Calculated properties

Task: estimate the GW (G₀W₀@r2SCAN) result for Al₂CS [I-42d].
Answer: calculated direct band gap 2.97 eV, quasiparticle renormalization factor Z at the VBM 0.78 and spectral weight of the quasiparticle peak at the CBM 0.82

Task: estimate the HSE result for Ba₃In₂Te₄ [P-3m1].
Answer: calculated direct band gap 1.87 eV

Q: What does HSE give for AgTiMoO6 [P1]?
A: The calculated direct band gap is 1.88 eV.

Task: estimate the GW (G₀W₀@r2SCAN) result for Ba2CaWO6 [Fm-3m].
Answer: calculated direct band gap 4.81 eV, quasiparticle renormalization factor Z at the VBM 0.75, spectral weight of the quasiparticle peak at the CBM 0.81, calculated Eg^SOC 4.74 eV and calculated direct band gap with SOC 4.80 eV
In experiments on Ba2CaWO6 (I4/m), the optical gap is 3.6 eV (at room temperature, from the onset of optical absorption) and the band gap is 3.6 eV (powder, diffuse reflectance).

Q: What does r²SCAN give for CsTlHg2F8 [P2/m]?
A: The calculated direct band gap is 3.02 eV and the calculated Eg^SOC is 2.30 eV.

Task: estimate the HSE result for SrMgAsI [R-3m].
Answer: calculated direct band gap 2.97 eV, calculated Eg^SOC 2.29 eV and calculated direct band gap with SOC 2.85 eV

Task: estimate the HSE result for C₁₆H₁₄S₂ [P-1].
Answer: calculated direct band gap 4.23 eV and calculated Eg^SOC 4.23 eV

Task: estimate the HSE result for Lu(CH3ON)2(HCO2)3 [C2].
Answer: calculated direct band gap 6.46 eV and calculated Eg^SOC 6.37 eV

Task: estimate the r2SCAN+rVV10 result for Ag₃NbTe₄ [P-43m].
Answer: calculated direct band gap 1.56 eV

Q: What does r²SCAN give for LuBN₂ [P2₁]?
A: The calculated direct band gap is 3.38 eV.

Task: estimate the r2SCANh result for silver tantalate [R-3c].
Answer: calculated direct band gap 3.30 eV, calculated Eg^SOC 3.15 eV, density ρ 9.28 g/cm^3 and energy above the convex hull of competing phases -6 meV atom⁻¹
In the lab, AgTaO3 (perovskite type) shows a density of 9.244 g/cm³ (X-ray cell volume).

Task: estimate the HSE result for Cu₂HgO [I4₁/amd].
Answer: calculated direct band gap 1.60 eV, calculated Eg^SOC 1.51 eV and calculated direct band gap with SOC 1.51 eV

Q: What does HSE give for Fe2(SeO3)3 [P63/m]?
A: The calculated direct band gap is 3.69 eV.

Q: What does HSEsol give for BiAl(BO3)2 [R-3]?
A: The calculated direct band gap is 5.77 eV, the calculated Eg^SOC is 4.49 eV, the density ρ is 5.89 g/cm^3 and the energy above the convex hull of competing phases is 30 meV atom⁻¹.

Task: estimate the r2SCAN+rVV10 result for Mg2ZnSe2S [Cmc21].
Answer: calculated direct band gap 3.12 eV

Task: estimate the r2SCAN+rVV10 result for Mg₂Ga₂S₅ [P-3m1].
Answer: calculated direct band gap 1.81 eV